## Y6Ru2Cu (space group Immm)
r²SCAN results
energy above hull (E_hull): 72 meV/atom
crystal binding energy relative to isolated atoms: 4.81 eV per atom
D(EF): 0.82 per eV per atom
unenhanced Sommerfeld coefficient γ: 17.46 mJ/(mol K²)
volumetric mass density: 5.90 g/cm³

## monoclinic Co2Ni8Pt (space group C2/m)
r²SCAN results
energy above hull (E_hull): 14 meV/atom
crystal binding energy relative to isolated atoms: 4.79 eV per atom
D(EF): 0.99 per eV per atom
unenhanced Sommerfeld coefficient γ: 25.6 mJ/(mol K²)
volumetric mass density: 10.7 g/cm³
formation energy with SOC: -0.029 eV per atom

## tetragonal Ca3Ag4In (space group P4/mmm)
r²SCAN results
energy above hull (E_hull): 99 meV/atom
crystal binding energy relative to isolated atoms: 2.78 eV per atom
D(EF): 0.50 per eV per atom
unenhanced Sommerfeld coefficient γ: 9.36 mJ/(mol K²)
volumetric mass density: 5.92 g/cm³

## PdCu4Ge (space group C2/m)
r²SCAN results
energy above hull (E_hull): 60 meV/atom
crystal binding energy relative to isolated atoms: 4.01 eV per atom
D(EF): 0.34 per eV per atom
unenhanced Sommerfeld coefficient γ: 4.80 mJ/(mol K²)
volumetric mass density: 9.48 g/cm³

## monoclinic Ni2VSe3 (space group P2_1/m)
r²SCAN+rVV10 results
energy above hull (E_hull): 52 meV/atom
crystal binding energy relative to isolated atoms: 4.37 eV per atom
D(EF): 0.49 per eV per atom
unenhanced Sommerfeld coefficient γ: 6.96 mJ/(mol K²)
volumetric mass density: 6.15 g/cm³

## hexagonal PbTaSe2 (space group P-6m2)
r²SCAN results
energy above hull (E_hull): 73 meV/atom
crystal binding energy relative to isolated atoms: 4.65 eV per atom
D(EF): 0.38 per eV per atom
unenhanced Sommerfeld coefficient γ: 3.52 mJ/(mol K²)
volumetric mass density: 9.68 g/cm³
formation energy with SOC: -0.692 eV per atom
experiment: Sommerfeld coefficient 5.96 mJ/(mol K²) (from the heat capacity, on a single crystal)

## tetragonal Ba2IrInN (space group P4/mmm)
r²SCAN+rVV10 results
energy above hull (E_hull): 99 meV/atom
crystal binding energy relative to isolated atoms: 4.46 eV per atom
D(EF): 0.47 per eV per atom
unenhanced Sommerfeld coefficient γ: 5.55 mJ/(mol K²)
volumetric mass density: 7.46 g/cm³
formation energy with SOC: -0.564 eV per atom

## monoclinic La3Sc2Se7 (space group C2/m)
r²SCAN+rVV10 results
energy above hull (E_hull): 37 meV/atom
crystal binding energy relative to isolated atoms: 5.51 eV per atom
D(EF): 0.14 per eV per atom
unenhanced Sommerfeld coefficient γ: 4.1 mJ/(mol K²)
volumetric mass density: 5.59 g/cm³

## orthorhombic Pd7Te4 (space group P2_12_12)
r²SCAN results
energy above hull (E_hull): 77 meV/atom
crystal binding energy relative to isolated atoms: 3.73 eV per atom
D(EF): 0.45 per eV per atom
unenhanced Sommerfeld coefficient γ: 11.8 mJ/(mol K²)
volumetric mass density: 9.54 g/cm³
formation energy with SOC: -0.281 eV per atom

## rhombohedral Rb3CrNp3Se8 (space group R-3m)
r²SCAN+rVV10 results
energy above hull (E_hull): 43 meV/atom
crystal binding energy relative to isolated atoms: 4.39 eV per atom
D(EF): 0.18 per eV per atom
unenhanced Sommerfeld coefficient γ: 6.3 mJ/(mol K²)
volumetric mass density: 5.77 g/cm³
formation energy with SOC: -1.497 eV per atom

## orthorhombic Y3Zn9Ge2 (space group Immm)
r²SCAN results
energy above hull (E_hull): 111 meV/atom
crystal binding energy relative to isolated atoms: 2.78 eV per atom
D(EF): 0.29 per eV per atom
unenhanced Sommerfeld coefficient γ: 9.5 mJ/(mol K²)
volumetric mass density: 6.68 g/cm³

## rhombohedral RhPd6Pt12 (space group R-3)
r²SCAN results
energy above hull (E_hull): 14 meV/atom
crystal binding energy relative to isolated atoms: 5.19 eV per atom
D(EF): 1.38 per eV per atom
unenhanced Sommerfeld coefficient γ: 61.6 mJ/(mol K²)
volumetric mass density: 17.81 g/cm³
formation energy with SOC: -0.025 eV per atom

## C15 NdMg2
r²SCAN results
energy above hull (E_hull): 8 meV/atom
D(EF): 0.94 per eV per atom
unenhanced Sommerfeld coefficient γ: 6.66 mJ/(mol K²)
volumetric mass density: 3.92 g/cm³

## orthorhombic Ti4CuN2 (space group Cmcm)
r²SCAN results
energy above hull (E_hull): 0.0 meV/atom
crystal binding energy relative to isolated atoms: 5.85 eV per atom
D(EF): 0.49 per eV per atom
unenhanced Sommerfeld coefficient γ: 8.05 mJ/(mol K²)
volumetric mass density: 5.60 g/cm³

## RbP (space group Pnma)
r²SCAN+rVV10 results
energy above hull (E_hull): 89 meV/atom
crystal binding energy relative to isolated atoms: 2.64 eV per atom
D(EF): 0.30 per eV per atom
unenhanced Sommerfeld coefficient γ: 1.40 mJ/(mol K²)
volumetric mass density: 3.25 g/cm³

## Mg8PtAg2 (space group C2/m)
r²SCAN results
energy above hull (E_hull): 39 meV/atom
crystal binding energy relative to isolated atoms: 2.56 eV per atom
D(EF): 0.33 per eV per atom
unenhanced Sommerfeld coefficient γ: 8.5 mJ/(mol K²)
volumetric mass density: 4.67 g/cm³
formation energy with SOC: -0.272 eV per atom

## Hf2Ti3As2 (space group C2/m)
r²SCAN results
energy above hull (E_hull): 74 meV/atom
crystal binding energy relative to isolated atoms: 5.44 eV per atom
D(EF): 0.64 per eV per atom
unenhanced Sommerfeld coefficient γ: 10.64 mJ/(mol K²)
volumetric mass density: 8.74 g/cm³
formation energy with SOC: -0.790 eV per atom

## monoclinic Ba3Al2Ge4 (space group C2/m)
r²SCAN results
energy above hull (E_hull): 0.0 meV/atom
crystal binding energy relative to isolated atoms: 3.81 eV per atom
D(EF): 0.03 per eV per atom
unenhanced Sommerfeld coefficient γ: 0.63 mJ/(mol K²)
volumetric mass density: 5.14 g/cm³

## monoclinic Fe6Zn2CN (space group C2/m)
r²SCAN results
energy above hull (E_hull): 62 meV/atom
crystal binding energy relative to isolated atoms: 4.33 eV per atom
D(EF): 0.51 per eV per atom
unenhanced Sommerfeld coefficient γ: 12.1 mJ/(mol K²)
volumetric mass density: 7.28 g/cm³

## orthorhombic Ta2PdPt (space group Cmmm)
r²SCAN results
energy above hull (E_hull): 59 meV/atom
crystal binding energy relative to isolated atoms: 6.92 eV per atom
D(EF): 0.63 per eV per atom
unenhanced Sommerfeld coefficient γ: 5.96 mJ/(mol K²)
volumetric mass density: 17.12 g/cm³
formation energy with SOC: -0.491 eV per atom

## monoclinic YMoB3 (space group P2_1/m)
r²SCAN results
energy above hull (E_hull): 0.0 meV/atom
crystal binding energy relative to isolated atoms: 6.31 eV per atom
D(EF): 0.20 per eV per atom
unenhanced Sommerfeld coefficient γ: 2.40 mJ/(mol K²)
volumetric mass density: 6.27 g/cm³

## rhombohedral AgMn3(CO3)4 (space group R32)
r²SCAN+U results
energy above hull (E_hull): 14 meV/atom
D(EF): 0.27 per eV per atom
unenhanced Sommerfeld coefficient γ: 13.0 mJ/(mol K²)
volumetric mass density: 3.94 g/cm³

## SrRh4Sn6 (space group I-42m)
r²SCAN results
energy above hull (E_hull): 0.0 meV/atom
crystal binding energy relative to isolated atoms: 4.51 eV per atom
D(EF): 0.27 per eV per atom
unenhanced Sommerfeld coefficient γ: 6.9 mJ/(mol K²)
volumetric mass density: 8.47 g/cm³
formation energy with SOC: -0.591 eV per atom

## monoclinic MgHf2Au6 (space group C2/m)
r²SCAN results
energy above hull (E_hull): 16 meV/atom
crystal binding energy relative to isolated atoms: 4.45 eV per atom
D(EF): 0.31 per eV per atom
unenhanced Sommerfeld coefficient γ: 6.57 mJ/(mol K²)
volumetric mass density: 15.85 g/cm³
formation energy with SOC: -0.595 eV per atom